DFT results

compound & space group & case & functional & remark & result & expt. \\
\hline
intermetallic YNi3Zn9 & C2/m & (0 0 1) slab, nonmagnetic calculation & r2SCAN & - & surface energy 1.3 J/m² & - \\
Pb0.238Ba0.762TiO3 & P4mm & random substitutional alloy & HSE06 & - & calculated band gap with SOC 3.51 eV; calculated minimum vertical gap between the valence and conduction bands 4.11 eV; calculated band gap bowing parameter -0.22 eV & - \\
ThAl4C4 & I4/m & - & r2SCAN & - & average high-frequency dielectric constant ε_∞ 11.62 & - \\
barium titanium vanadium oxide Ba3Ti2VO8 & P-3m1 & - & r2SCAN+U & - & V/N 16 A^3/atom & - \\
Ba3RhAu & P21/m & - & r2SCAN & - & nearest-neighbour Ba–Rh distance 2.71 Å; nearest-neighbour Ba–Au distance 3.42 Å & - \\
silver bismuth oxide Ag4Bi2O5 & Pnna & conduction electrons & HSE06 & - & Seebeck coefficient S at T = 600 K and doping concentration 1e+18 cm⁻³ -664 uV/K; Seebeck coefficient S at T = 600 K and doping concentration 1e+19 cm⁻³ -466 uV/K; Seebeck coefficient S at T = 600 K and doping concentration 1e+20 cm⁻³ -268 uV/K; Seebeck coefficient S at T = 600 K and doping concentration 1e+21 cm⁻³ -83 uV/K & - \\
FeP2O7 & P2_1 & - & r2SCAN+U shifted to the HSE06 gap & - & n (E ∥ b, λ = 589 nm) 0.86; refractive index at 589 nm at 38° to the c axis 1.10; refractive index at 589 nm in a direction 23° from the a axis 2.02 & - \\
LaVOTe2 & C2/m & - & r2SCAN & - & Drude plasma frequency 1.21 eV; r.m.s. Fermi speed 1.72 ×10⁵ m/s; resistivity–mean free path product (ρλ) 86.2 ×10⁻¹⁶ Ω m²; lowest plasma frequency ω_p 0.36 eV; ω_p,max 1.47 eV; ρ × λ (best axis) 54.8 ×10⁻¹⁶ Ω m² & - \\
barium vanadium oxide BaV13O18 & P-1 & - & r2SCAN+U & - & nearest-neighbour V–O distance 1.95 Å; nearest-neighbour Ba–O distance 2.91 Å & - \\
SnB2TiS6 & R-3 & +1% biaxial strain in the (0001) plane, other dimensions held & PBEsol & - & lowest zone-center optical phonon frequency (negative if imaginary) 53.38 1/cm & - \\
intermetallic Li2CdAl & Pmma & - & r2SCAN & - & elastic shear modulus 33 GPa; modulus of elasticity in tension 79 GPa & - \\
Np2PH2Te & P-3m1 & - & HSE06 & - & calculated band gap E_g 0.5 eV & - \\
intermetallic YPd8Al4 & I4/mmm & - & r2SCAN & - & calculated band gap E_g 0.0 eV & - \\
tetradymite-type Sb2Te2Se & - & antisite Te on the Sb sublattice & r2SCAN+rVV10 with HSE06 band edges & further charges may be stable & (-1/+1) level relative to the valence band maximum 0.29 eV; (-1/+1) level's depth below the conduction band minimum 0.06 eV & - \\
monolayer Bi2Se3 on Ti(0001) & - & - & r2SCAN+rVV10 & the sheet didn't stay whole & unrelaxed work of separation W_sep 5.364 J/m²; interface distance d 1.84 Å; WF of the contact 4.464 eV; vacuum level shift on adding the 2D layer 0.455 eV & - \\
PbSb2SnO6 & R3 & - & MACE-MPA-0+D3(BJ) (machine-learned potential) & - & K_0 31 GPa & - \\
cesium cerium vanadium fluoride Cs2CeV3F12 & R-3m & - & r2SCAN+U & - & ΔH_f -3.4 eV per atom & - \\
tetragonal Fe2B & I4/mcm & at 8 GPa & PBEsol & - & V/N 8 A^3/atom & Fe2B (I4/mcm) at ambient pressure: volume 9.24 Å³/atom (diffraction) \\
lanthanum aluminum oxide La3AlO6 & Cmc2_1 & - & r2SCAN & - & P_s 26.8 μC cm⁻²; ferroelectric switching barrier (upper bound) 43.3 meV/atom; upper limit on the depth of the polar energy well 30.9 meV/atom; upper limit on the intrinsic ferroelectric switching field E_sw 49.0 MV/cm; nonpolar reference energy per atom above the polar state 30.9 meV/atom & - \\
cobalt phosphosulfide & P2_1/c & - & PBEsol & - & strong-absorption onset (α = 10 μm⁻¹) 1.356 eV; R(589 nm) 48.86 %; optical constant n at 589 nm 5.012; optical extinction coefficient at a wavelength of 589 nm 1.749; optical constant n at 193 nm 1.655; optical extinction coefficient at a wavelength of 193 nm 2.151 & - \\
barium iridium oxide Ba3Ir2O9 & R-3c & at a temperature of 300 K & r2SCAN & - & lattice thermal conductivity 2.0 W/m·K; lattice thermal conductivity κ_l in the absence of isotopic disorder 2.0 W/m·K; lattice thermal conductivity of a polycrystal with 100 nm grains 1.6 W/m·K; thermal diffusivity α (lattice only) 0.88 mm²/s; isochoric heat capacity Cv 2.29 MJ/(m³ K); heat-capacity-weighted anharmonic phonon linewidth as a percentage of frequency 1.9 & - \\
SnCl4·2H2O & Pbcn & - & r2SCAN+rVV10 & - & electron effective mass along [001] 0.54 m0; electron m* (∥ a) 0.67 m0; electron effective mass along the b axis 1.0 m0 & - \\
zinc tantalum oxide Zn2Ta2O7 & C2/c & - & r2SCAN & has imaginary modes; without LO-TO splitting & ω_max(Γ) 926 1/cm & - \\
MgHf2O5 & Cmcm & holes & r2SCAN+SOC & - & Seebeck coefficient S at T = 900 K and doping concentration 1e+18 cm⁻³ 779 uV/K; Seebeck coefficient S at T = 900 K and doping concentration 1e+19 cm⁻³ 581 uV/K; Seebeck coefficient S at T = 900 K and doping concentration 1e+20 cm⁻³ 384 uV/K; Seebeck coefficient S at T = 900 K and doping concentration 1e+21 cm⁻³ 196 uV/K & - \\